{"compound": "rhombohedral BGaP₂", "space_group": "R3m, No. 160", "system": "biaxial ε∥ = +1%, (0001) plane", "method": "PBE+D3(BJ)", "cell parameter a [Å]": 3.542, "c-axis lattice parameter [Å]": 17.55, "ρ_calc [g/cc]": 3.724, "nearest-neighbor distance averaged over all atoms [Å]": 2.074, "minimum first-shell distance around B [Å]": 1.953, "longest B–neighbour distance in the first coordination sphere [Å]": 2.130}
{"compound": "orthorhombic B₂CsF₇", "space_group": "Pba2, No. 32", "method": "DFT-PBE", "calculated band gap [eV]": 7.84}
{"compound": "wurtzite AlN", "space_group": "P63mc", "system": "-0.75% uniaxial strain along [11-20]", "method": "TPSS", "atomic volume [Å³/atom]": 10.5, "experimental value": "unstrained AlN (P63mc): volume 10.43 Å³/atom (diffraction)"}
{"compound": "triclinic Cl₇CsSZr", "space_group": "P1, No. 1", "method": "r²SCAN+rVV10", "calculated band gap [eV]": 2.88}
{"compound": "HfSnC2", "space_group": "P-4m2", "method": "AM05", "atomic volume [Å³/atom]": 15.9}
{"compound": "Li-doped (10^17.25 cm⁻³) CdTe alloyed with 50% ZnTe and grown at 1000 °C with an anion share of 1", "method": "r²SCAN", "log₁₀ of the hole density in cm⁻³": 19.30, "acceptor ionization energy EA [eV]": 0.0472, "log10 of the compensating charge density in e/cm³": 15.61, "supersaturation in energy terms [eV]": -1.16}
{"compound": "Cu2CdSiSe4", "space_group": "Pmn21", "method": "DFT-r2SCAN", "largest principal effective mass of holes [m0]": 1.94, "separation ΔE between the top valence band and the next lower band at the hole band edge [eV]": 0.13, "closest approach in energy of the next band to the lowest conduction band in the vicinity of the CBM [eV]": 0.70, "minimum energy spacing between the highest and second-highest valence bands near the band edge [eV]": 0.04, "splitting between the spin-up and spin-down conduction band minima [eV]": 0.00, "energy separation between the VBM and the opposite-spin valence band edge [eV]": 0.00}
{"compound": "monoclinic S₈Ti₂W", "space_group": "P2₁/m, No. 11", "method": "r²SCAN+rVV10", "phonon mean free path at which the normalized cumulative κL reaches 0.5 (BTE with r2SCAN, T = 300 K) [nm]": 77.6, "isotopically pure average lattice thermal conductivity at 300 K (r2SCAN, BTE) [W/mK]": 13.97, "fractional four-phonon contribution to the inverse lifetime of heat-carrying phonons at 300 K from Boltzmann transport theory at the r2SCAN level [%]": 10}
{"compound": "tetragonal Cu₂LiP₂", "space_group": "I4/mmm, No. 139", "method": "DFT-PBEsol", "product of resistivity and electron mean free path along the c direction [10⁻¹⁶ Ω m²]": 16.29}
{"compound": "LiPbBiCl6", "space_group": "P-6", "method": "r²SCAN+rVV10", "ρ_calc [g/cc]": 5.22, "decomposition energy (negative if stable) [meV per atom]": 113, "cohesive energy [eV atom⁻¹]": 3.07}
{"compound": "rock-salt CZr", "space_group": "Fm-3m, No. 225", "system": "biaxial ε∥ = +0.75%, (001) plane", "method": "DFT-r2SCAN", "DOS within ~0.2 eV of EF [states/eV per atom]": 0.133, "intraband plasma frequency ωp (isotropic average) [eV]": 3.180, "ħω_p,ab [eV]": 3.184, "orientation-averaged ρλ product [10⁻¹⁶ Ω m²]": 33.12, "in-plane ρ0 × λ (⊥ c) [10⁻¹⁶ Ω m²]": 32.83, "product of resistivity and electron mean free path along the c direction [10⁻¹⁶ Ω m²]": 33.71}
{"compound": "orthorhombic BaLi₆Pd", "space_group": "Imm2, No. 44", "system": "spin-restricted", "method": "DFT-r2SCAN", "calculated band gap [eV]": 0.00}
{"compound": "CuSO4", "space_group": "C2/c", "method": "DFT-r2SCAN", "ΔEf [eV atom⁻¹]": -1.21, "experimental value": "CuSO4 (orthorhombic, Pnma): formation enthalpy -769.9 kJ/mol, or -1.33 eV/atom (298 K)"}
{"compound": "orthorhombic BeF₃Rb", "space_group": "P2₁2₁2₁, No. 19", "method": "DFT-r2SCAN", "ρ_calc [g/cc]": 3.11, "decomposition energy (negative if stable) [meV per atom]": -2, "cohesive energy [eV atom⁻¹]": 4.82}
{"compound": "GaSb with 40% AlSb, doped with 10^19.33 cm⁻³ Ge, grown at 700 °C with anion share 0 and 10^−3 bar of hydrogen, annealed at 350 °C", "method": "HSE (33% exact exchange) with PBEsol spin-orbit shift", "acceptor ionization energy EA [eV]": 0.0193}
{"compound": "tetragonal GeRh₃Zn₂", "space_group": "P4/nmm, No. 129", "method": "DFT-r2SCAN", "atomic volume [Å³/atom]": 13.4}